Compound  Symmetry  System  Method  Remark  Result  lab value
Cr2O3  R-3c  -  PBEsol+U  -  highest polar longitudinal frequency 710 cm-1  -
rhombohedral Zn₅Mg₂S₇  R3m, #160  on the lattice of Mg2Cd5S7  HSE06 hybrid DFT  -  computed smallest direct gap 2.639 eV  -
orthorhombic RhMn₂Sc₃Ge₃  Amm2, #38  -  r2SCAN meta-GGA  -  electrons per atom (filled shells, Ge 4s) 1.4; band centre from the Fermi level (filled shells, Ge 4s) -9.30 eV; electrons per atom (filled shells, Ge 4p) 3.4; band centre from the Fermi level (filled shells, Ge 4p) -3.09 eV  -
Zr3O3N2  Cmcm  S on N's site  r²SCAN with HSE06 band edges  -  transition level above valence band (+1/-1) 3.50 eV; transition level below conduction band (+1/-1) 0.57 eV; transition level above valence band (-1/-3) 3.65 eV; transition level below conduction band (-1/-3) 0.42 eV  -
Rb2NaInF6  Fm-3m  -  GGA-PBEsol  -  formation energy -2.8 eV/atom  -
HfTi2Ru3Fe3Ge3  Imm2  -  AM05  doubtful: it includes the strain energy of another functional's geometry  energy of mixing from TiRuFeGe and HfRuFeGe in the F-43m structure 6.423 meV/atom  -
CrRuIrAl  F-43m  -  r2SCAN meta-GGA  -  largest spin moment within a sphere 2.30 μB  -
Fe(110) on YVO₄(100)  -  -  r²SCAN+rVV10 with HSE06 band edges  -  electron barrier 0.418 eV  -
tetragonal SiSe₂ (110)  I4̄2d, #122  -  r²SCAN+rVV10  -  surface energy 0.7 J/m2  -
hexagonal Cd₅As₃O₁₂Cl  P6₃/m, #176  -  r2SCAN meta-GGA  -  distance to the next valence band 0.53 eV  -
Ca7Ta8O27  R3m  -  r2SCAN meta-GGA  -  formation energy -3.2 eV/atom  -
C13H16BF2NO3  P1  -  r²SCAN + spin-orbit coupling  -  valence spin splitting 0.00 meV; conduction spin splitting 0.00 meV  -
tetragonal Al₃Os₅ (001)  P4/mmm, #123  -  r2SCAN meta-GGA  -  work function 3.8 eV  -
tetragonal Sn₂Ba₃O₇  I4/mmm, #139  Sn on the Ba site (SnBa), site 4e at 0 0 0.19  DD-RSH-CAM  further charges may be stable  transition level above valence band (+2/0) 2.87 eV; transition level below conduction band (+2/0) 1.97 eV  -
rhombohedral BiI₃  -  -  r²SCAN+rVV10  -  volume 43 Å³/atom  volume 42.23 Å³/atom (diffraction)
orthorhombic Ga₃BN₄  Pmn2₁, #31  -  r2SCAN meta-GGA  -  volume 10 Å³/atom  -
amorphous Si73Mg15Y12 oxide  -  -  r2SCAN meta-GGA  a learned potential made the glass  static dielectric constant 6.141  -
tetragonal SnZnLa₂  P4/mmm, #123  119Sn Mössbauer spectrum  r2SCAN meta-GGA  -  isomer shift against CaSnO3 or SnO2 (Sn) 2.00 mm/s; quadrupole splitting (Sn) 0.62 mm/s; field gradient Vzz (Sn) -7.42 ×10²¹ V/m²; field gradient's asymmetry (Sn) 0.00  -
monoclinic CdAg₂SiSe₃Te  Cm, #8  -  PET-OMAD-S (machine-learned potential)  -  formation energy -0.3 eV/atom  -
SnTeS4  P2/m  -  r²SCAN+rVV10  -  volume 24 Å³/atom  -
MgZn3Te4  I-42m  -  r²SCANh  -  formation energy -0.7 eV/atom  -
rhombohedral InCu₅Eu  R3̄m, #166  -  r2SCAN meta-GGA  -  electrons per atom (filled shells, Eu 5d) 2.2; band centre from the Fermi level (filled shells, Eu 5d) -3.20 eV; electrons per atom (filled shells, Eu 4f) 6.8; band centre from the Fermi level (filled shells, Eu 4f) -0.42 eV; electrons per atom (filled shells, Cu 3d) 9.8; band centre from the Fermi level (filled shells, Cu 3d) -3.08 eV  -
tetragonal PdNiLaGe₂  I4̄m2, #119  -  r2SCAN meta-GGA  -  unscreened plasma energy of free electrons 4.69 eV; least unscreened plasma energy over polarisations 4.18 eV; lowest plasmon 14.30 eV; sunlight absorbed by an opaque piece 46 %; daylight through a 10 nm film 34 %; width of hyperbolic range 0.00 eV  -
orthorhombic Zn₂Pd₈Mn  Immm, #71  -  r2SCAN meta-GGA  -  resistivity times mean free path along worst axis 22.0 ×10⁻¹⁶ Ω m²; spin polarisation of current 9 %  -
rhombohedral Ga₂HgBaCl₈  R3̄, #148  -  r²SCAN+rVV10 shifted to the HSE06 gap  -  onset of direct absorption at 1 per μm 3.66 eV; computed onset above band gap 0.26 eV; onset of direct absorption at 10 per μm 5.71 eV; direct absorption at 589 nm 0.00 per μm; efficiency of an ideal solar cell 0.5 μm thick by direct absorption 0.5 %  -
monoclinic CrCuO₄  C2/c, #15  -  r2SCAN meta-GGA  -  elastic constant (C11) 75.9 GPa; elastic constant (C12) 15.5 GPa; elastic constant (C13) -4.5 GPa; elastic constant (C22) 12.4 GPa; elastic constant (C23) 10.0 GPa; elastic constant (C33) 63.2 GPa  -
monoclinic WNbSi₄  C2/m, #12  -  r2SCAN meta-GGA  -  bulk modulus 205 GPa  -
monoclinic HgCd₅S₆  P2, #3  N at the S position (NS) (next to 4 Cd), 1 in 12  GGA-PBEsol  -  computed widest gap near the Fermi level 0.567 eV; computed gap between filled and empty levels 0.000 eV  -
Ag4CdAl3  P3m1  (0001) surface  r2SCAN meta-GGA  -  surface energy 0.6 J/m2  -
monoclinic SnBiSe₂Br  C2/m, #12  -  HSE06 hybrid DFT  -  computed band gap 0.7 eV  -
tetragonal Al₄Ga₃PdSr₂  P4̄m2, #115  -  r2SCAN meta-GGA  -  unscreened plasma energy of free electrons 4.44 eV; least unscreened plasma energy over polarisations 2.72 eV; lowest plasmon 13.05 eV; sunlight absorbed by an opaque piece 42 %; daylight through a 10 nm film 17 %; width of hyperbolic range 0.00 eV  -
monoclinic Pd₃MgAs  C2/m, #12  -  r2SCAN meta-GGA  -  elastic constant (C44) 61.4 GPa; elastic constant (C55) 24.3 GPa; elastic constant (C66) 58.6 GPa; elastic constant (C15) 7.7 GPa; elastic constant (C25) 3.3 GPa; elastic constant (C35) -5.8 GPa  -